Calculated properties

PBEsol+DMFT at 600 K, paramagnetic predicts that MnLi2Cl4 (Cmmm, No. 65) (double counting: following, kelvin: 600) has a calculated energy gap of the paramagnetic state from dynamical mean-field theory of 5.0 eV and a maximum single-axis long-lived local moment of the paramagnetic phase from DMFT of 4.9 μ_B. PBEsol+DMFT at 600 K, paramagnetic predicts that CoO2H2 (C2/m, No. 12) (double counting: following, kelvin: 600) has a calculated energy gap of the paramagnetic state from dynamical mean-field theory of 4.0 eV, a maximum single-axis long-lived local moment of the paramagnetic phase from DMFT of 2.9 μ_B and a max. local √⟨m_z²⟩ (DMFT) of 2.90 μ_B. PBEsol+DMFT at 600 K, paramagnetic gives CrLaS3 (Pnma, No. 62) (double counting: following, kelvin: 600) a calculated energy gap of the paramagnetic state from dynamical mean-field theory of 0.8 eV, a maximum single-axis long-lived local moment of the paramagnetic phase from DMFT of 3.1 μ_B and a max. local √⟨m_z²⟩ (DMFT) of 3.34 μ_B. PBEsol+DMFT at 600 K, paramagnetic gives RuCrCl6 (C2, No. 5) (double counting: following, kelvin: 600) a calculated energy gap of the paramagnetic state from dynamical mean-field theory of 0.5 eV and a maximum single-axis long-lived local moment of the paramagnetic phase from DMFT of 3.1 μ_B. PBEsol+DMFT at 600 K, paramagnetic gives ZrMoBr2Cl6 (P2) (double counting: following, kelvin: 600) a calculated energy gap of the paramagnetic state from dynamical mean-field theory of 0.0 eV, a maximum single-axis long-lived local moment of the paramagnetic phase from DMFT of 1.9 μ_B and a max. local √⟨m_z²⟩ (DMFT) of 2.27 μ_B. PBEsol+DMFT at 600 K, paramagnetic gives α-CoI2 (P-3m1, No. 164) (double counting: following, kelvin: 600) a calculated energy gap of the paramagnetic state from dynamical mean-field theory of 3.2 eV, a maximum single-axis long-lived local moment of the paramagnetic phase from DMFT of 2.9 μ_B and a max. local √⟨m_z²⟩ (DMFT) of 2.94 μ_B. PBEsol+DMFT at 600 K, paramagnetic gives NiLiO2 (P2/c, No. 13) (double counting: following, kelvin: 600) a calculated energy gap of the paramagnetic state from dynamical mean-field theory of 1.1 eV, a maximum single-axis long-lived local moment of the paramagnetic phase from DMFT of 1.8 μ_B and a max. local √⟨m_z²⟩ (DMFT) of 1.88 μ_B. Experiment gives NiLiO2 (R-3m) a band gap of 0.4 eV (powder). PBEsol+DMFT at 600 K, paramagnetic gives CoCsCl3 (P63/mmc, No. 194) (double counting: following, kelvin: 600) a calculated energy gap of the paramagnetic state from dynamical mean-field theory of 3.9 eV, a maximum single-axis long-lived local moment of the paramagnetic phase from DMFT of 2.9 μ_B and a max. local √⟨m_z²⟩ (DMFT) of 2.89 μ_B. PBEsol+DMFT at 600 K, paramagnetic gives VTaSr2O6 (C2/m, No. 12) (double counting: following, kelvin: 600) a calculated energy gap of the paramagnetic state from dynamical mean-field theory of 1.0 eV, a maximum single-axis long-lived local moment of the paramagnetic phase from DMFT of 1.9 μ_B and a max. local √⟨m_z²⟩ (DMFT) of 2.14 μ_B. PBEsol+DMFT at 600 K, paramagnetic predicts that Mn2Se3 (R-3c, No. 167) (double counting: following, kelvin: 600) has a calculated energy gap of the paramagnetic state from dynamical mean-field theory of 0.0 eV, a maximum single-axis long-lived local moment of the paramagnetic phase from DMFT of 4.1 μ_B and a max. local √⟨m_z²⟩ (DMFT) of 4.25 μ_B. PBEsol+DMFT at 600 K, paramagnetic gives RuMnNaBr6 (P312, No. 149) (double counting: following, kelvin: 600) a calculated energy gap of the paramagnetic state from dynamical mean-field theory of 0.4 eV, a maximum single-axis long-lived local moment of the paramagnetic phase from DMFT of 4.8 μ_B and a max. local √⟨m_z²⟩ (DMFT) of 4.84 μ_B. PBEsol+DMFT at 600 K, paramagnetic predicts that layered Li2MnO3 (C2/m) (double counting: following, kelvin: 600) has a calculated energy gap of the paramagnetic state from dynamical mean-field theory of 2.4 eV, a maximum single-axis long-lived local moment of the paramagnetic phase from DMFT of 2.9 μ_B and a max. local √⟨m_z²⟩ (DMFT) of 3.15 μ_B. In the lab, Li2MnO3 (C2/m) shows a band gap of 2.17 eV (powder, diffuse reflectance). PBEsol+DMFT at 600 K, paramagnetic gives TcNiAc2O6 (P2/c, No. 13) (double counting: following, kelvin: 600) a calculated energy gap of the paramagnetic state from dynamical mean-field theory of 1.1 eV, a maximum single-axis long-lived local moment of the paramagnetic phase from DMFT of 2.6 μ_B and a max. local √⟨m_z²⟩ (DMFT) of 2.83 μ_B. PBEsol+DMFT at 600 K, paramagnetic gives VMnSe2 (P4/mmm, No. 123) (double counting: following, kelvin: 600) a calculated energy gap of the paramagnetic state from dynamical mean-field theory of 0.2 eV, a maximum single-axis long-lived local moment of the paramagnetic phase from DMFT of 4.8 μ_B and a max. local √⟨m_z²⟩ (DMFT) of 4.80 μ_B. PBEsol+DMFT at 600 K, paramagnetic gives RuNiSr2O6 (I4/m, No. 87) (double counting: following, kelvin: 600) a calculated energy gap of the paramagnetic state from dynamical mean-field theory of 0.0 eV, a maximum single-axis long-lived local moment of the paramagnetic phase from DMFT of 1.7 μ_B and a max. local √⟨m_z²⟩ (DMFT) of 2.20 μ_B. PBEsol+DMFT at 600 K, paramagnetic predicts that FeCa2SeCl4 (P-1, No. 2) (double counting: following, kelvin: 600) has a calculated energy gap of the paramagnetic state from dynamical mean-field theory of 1.2 eV, a maximum single-axis long-lived local moment of the paramagnetic phase from DMFT of 3.8 μ_B and a max. local √⟨m_z²⟩ (DMFT) of 3.80 μ_B. PBEsol+DMFT at 600 K, paramagnetic gives Cr2BrCl3 (Pm) (double counting: following, kelvin: 600) a calculated energy gap of the paramagnetic state from dynamical mean-field theory of 1.6 eV, a maximum single-axis long-lived local moment of the paramagnetic phase from DMFT of 4.0 μ_B and a max. local √⟨m_z²⟩ (DMFT) of 4.04 μ_B. PBEsol+DMFT at 600 K, paramagnetic gives MnSrO2 (P4/mmm, No. 123) (double counting: following, kelvin: 600) a calculated energy gap of the paramagnetic state from dynamical mean-field theory of 0.0 eV, a maximum single-axis long-lived local moment of the paramagnetic phase from DMFT of 4.5 μ_B and a max. local √⟨m_z²⟩ (DMFT) of 4.58 μ_B. PBEsol+DMFT at 600 K, paramagnetic gives gamma-Co2SiO4 (double counting: following, kelvin: 600) a calculated energy gap of the paramagnetic state from dynamical mean-field theory of 4.2 eV, a maximum single-axis long-lived local moment of the paramagnetic phase from DMFT of 2.9 μ_B and a max. local √⟨m_z²⟩ (DMFT) of 2.90 μ_B. PBEsol+DMFT at 600 K, paramagnetic gives MnPbO2 (Pnma, No. 62) (double counting: following, kelvin: 600) a calculated energy gap of the paramagnetic state from dynamical mean-field theory of 2.5 eV, a maximum single-axis long-lived local moment of the paramagnetic phase from DMFT of 4.8 μ_B and a max. local √⟨m_z²⟩ (DMFT) of 4.82 μ_B. PBEsol+DMFT at 600 K, paramagnetic gives AuMn2K3O4 (P4/mmm, No. 123) (double counting: following, kelvin: 600) a calculated energy gap of the paramagnetic state from dynamical mean-field theory of 0.0 eV, a maximum single-axis long-lived local moment of the paramagnetic phase from DMFT of 3.9 μ_B and a max. local √⟨m_z²⟩ (DMFT) of 3.98 μ_B. PBEsol+DMFT at 600 K, paramagnetic predicts that spinel Cr2HgSe4 (double counting: following, kelvin: 600) has a calculated energy gap of the paramagnetic state from dynamical mean-field theory of 0.8 eV, a maximum single-axis long-lived local moment of the paramagnetic phase from DMFT of 3.3 μ_B and a max. local √⟨m_z²⟩ (DMFT) of 3.45 μ_B. In the lab, Cr2HgSe4 (Fd-3m) shows a band gap of 0.8 eV (295 K, optical absorption edge).